DFT results

Within r2SCAN, Hf2Au6Ga (C2/m) is found to have a d_NN(Au–Ga) of 2.83 Å and a d_NN(Hf–Au) of 2.85 Å. C on Ga's site next to C on Ga's site in wurtzite GaN (P63mc) was studied in HSE06, where its E_b for C_Ga^{+1} + C_Ga^{+2} ⇌ (C_Ga-C_Ga)^{+3} (> 0 is attractive) equals 0.95 eV, its E_b for C_Ga^{+1} + C_Ga^{+1} ⇌ (C_Ga-C_Ga)^{+2} (> 0 is attractive) equals 0.90 eV, its E_b for C_Ga^{+1} + C_Ga^{+1} + e⁻ ⇌ (C_Ga-C_Ga)^{+1} (> 0 is attractive) equals 1.60 eV, its E_b for C_Ga^{+1} + C_Ga^{+1} + 2 e⁻ ⇌ (C_Ga-C_Ga)^{0} (> 0 is attractive) equals 2.17 eV, its E_b for C_Ga^{+1} + C_Ga^{+1} + 3 e⁻ ⇌ (C_Ga-C_Ga)^{-1} (> 0 is attractive) equals 2.57 eV and its E_b for C_Ga^{+1} + C_Ga^{+1} + 4 e⁻ ⇌ (C_Ga-C_Ga)^{-2} (> 0 is attractive) equals 2.66 eV. La2Pt3Ga (Fmmm) was studied in r2SCAN, where its ω_p equals 2.88 eV, its Fermi velocity v_F (rms) equals 3.61 ×10⁵ m/s, its product of electrical resistivity ρ and carrier mean free path λ equals 23.0 ×10⁻¹⁶ Ω m², its minimum plasma frequency equals 2.47 eV, its largest intraband plasma frequency equals 3.15 eV and its resistivity × MFP along the best axis equals 20.9 ×10⁻¹⁶ Ω m². BaMnCm2S5 (I4/mcm) was studied in r2SCAN, where its centroid of the occupied Cm 5f PDOS (VBM set to zero) equals -2.84 eV, its 3p-projected electron count per S site in the occupied bands equals 4.9 and its band center ε_3p − E_VBM of occupied S states equals -2.53 eV. Zr5Ge4 (P6_3/mcm) was studied in r2SCAN, where its maximum ρλ over the transport axes equals 31.0 ×10⁻¹⁶ Ω m². Within r2SCAN, Ca2P2Se6 (P2_1/c) is found to have a shear modulus μ of 17.7 GPa, a modulus of elasticity of 45.3 GPa, a Poisson's ratio ν of 0.28, a mass density of 4.04 g/cm^3, a bulk modulus B of 33.8 GPa and a universal elastic anisotropy index of 0.24. MgO (P3m1) was studied in rigid-ion Morse (force field), where its mean atomic volume equals 12.1 Å^3/atom. Experimentally, MgO (Fm-3m) has a volume of 9.33 Å³/atom (298 K, diffraction). FeMn2Pt2Ni4 (Immm) was studied in LDA (VWN) (remark: not the ground state), where its magnetic moment equals 1.02 μ_B/atom. HfFeGa5 (P4/mmm) (-3.6% uniaxial strain along [100], other dimensions held) was studied in HSE06, where its lowest zone-center optical phonon frequency (negative if imaginary) equals 101.7 cm^-1. Within r2SCAN, HfMo2 (Fd-3m) (remark: without LO-TO splitting) is found to have an ω_max(Γ) of 331 cm^-1. Within MACE-MPA-0+D3(BJ) (machine-learned potential), Ba2Sr2Ti2Te7Se (P1) is found to have a lowest zone-center optical phonon frequency (negative if imaginary) of 24.49 cm^-1. An interstitial H atom in CuPt2S4 (P2/m) was studied in r2SCAN with HSE06 band edges, where its (0/+1) defect level above the top of the valence band equals 0.89 eV and its (0/+1) defect level below the bottom of the conduction band equals 0.01 eV. TaNb2In (P2/c) (2 + 2 superlattice) was studied in SevenNet-l3i5 (machine-learned potential), where its mean atomic volume equals 19.8 Å^3/atom. Within r2SCAN, Ni4PdPt5 (Pmmm) is found to have a mean atomic volume of 13.6 Å^3/atom. Ba4Ag3Au (Pmm2) was studied in r2SCAN, where its width of the energy range where the principal components of Re ε differ in sign equals 0.00 eV and its mean ε2 over 800–2500 nm (interband only, no Drude term) equals 22. Within r2SCAN+rVV10, Si4O5(PO4)2 (P1) is found to have a mass density of 2.36 g/cm^3, an energy relative to the most stable decomposition products of 33 meV/atom and a cohesive energy of 6.10 eV atom⁻¹. Na3CeNp2Te6 (C2/m) was studied in r2SCAN+rVV10, where its ΔE_f equals -1.41 eV atom⁻¹. Pd3AuSn6 (R-3m) was studied in PET-OMat-S (machine-learned potential) (remark: without LO-TO splitting), where its ω_max(Γ) equals 159 cm^-1. cubic Laves phase LuFe2 was studied in optB88-vdW, where its ΔE_f equals -0.20 eV atom⁻¹. Cd5HgTe6 (C2) was studied in PBEsol, where its calculated E_gap equals 0.39 eV. Within MACE-MPA-0 (machine-learned potential), MnP-type PtSi (-1% uniaxial strain along [001]) is found to have a lowest zone-center optical phonon frequency (negative if imaginary) of 10.90 cm^-1. C40 CrSi2(10-10) surface (P6_222) (terminated by half a layer of Si over Cr, from the bulk band edges) was studied in r2SCAN, where its surface electron affinity equals 3.90 eV. Pd2B (Pnnm) was studied in r2SCAN, where its average linear thermal expansion coefficient at 100 K equals 5.8 ppm/°C, its average linear thermal expansion coefficient at 200 K equals 8.3 ppm/°C, its average linear thermal expansion coefficient at 300 K equals 9.5 ppm/°C, its average linear thermal expansion coefficient at 400 K equals 10.1 ppm/°C, its average linear thermal expansion coefficient at 500 K equals 10.5 ppm/°C and its average linear thermal expansion coefficient at 700 K equals 10.8 ppm/°C. Mg3SeS2 (Cmcm) was studied in WC, where its mean atomic volume equals 18.9 Å^3/atom. La3CoAg (Pnma) was studied in r2SCAN, where its ω_p equals 2.04 eV, its Fermi velocity v_F (rms) equals 2.34 ×10⁵ m/s, its product of electrical resistivity ρ and carrier mean free path λ equals 30.3 ×10⁻¹⁶ Ω m², its minimum plasma frequency equals 1.65 eV, its largest intraband plasma frequency equals 2.58 eV and its resistivity × MFP along the best axis equals 19.9 ×10⁻¹⁶ Ω m². ordered Cd0.5Zn0.5Sn0.5Ge0.5O2 (Pm) (+3% shear strain between [010] and [001]) was studied in PBEsol (remark: without LO-TO splitting), where its ω_max(Γ) equals 590 cm^-1. Lu3TaO7 (P-1) was studied in r2SCAN, where its low-frequency dielectric constant equals 29.3. CB electrons in NbVO5 (Pnma) was studied in HSE06 + SOC, where its thermoelectric power (TEP) at 900 K with doping of 1e+18 per cubic centimetre equals -667 uV/K, its thermoelectric power (TEP) at 900 K with doping of 1e+19 per cubic centimetre equals -469 uV/K, its thermoelectric power (TEP) at 900 K with doping of 1e+20 per cubic centimetre equals -277 uV/K and its thermoelectric power (TEP) at 900 K with doping of 1e+21 per cubic centimetre equals -122 uV/K. Within r2SCAN shifted to the HSE06 gap, ZnSeO3 (Pnma) is found to have a long-wavelength index of refraction of 2.03, a high-frequency relative permittivity of 4.11, a 589 nm refractive index of 2.07, a Δn(λ → ∞) of 0.151, a 589 nm birefringence of 0.161 and a constringence of 36. Within r2SCAN, In4Sn2Bi (R-3m) is found to have a distance between nearest indium atoms of 3.30 Å, a d_NN(In–Sn) of 3.34 Å and a distance between nearest bismuth atoms of 3.39 Å. Within r2SCAN+rVV10, CuAt (I4/m) is found to have a ΔE_f of -0.01 eV atom⁻¹. ordered Ga0.25Al0.75As0.75Sb0.25 (Cm) was studied in mTASK, where its effective mass of electrons equals 0.28 mₑ.